Simulation summary

vdW-DF2 gives F5V (space group P4/n, No. 85) (at 6 GPa) an atomic volume of 11.6 Å3/atom. In experiments on F5V (Pnma) at ambient pressure, the volume is 14.16 Å³/atom (diffraction).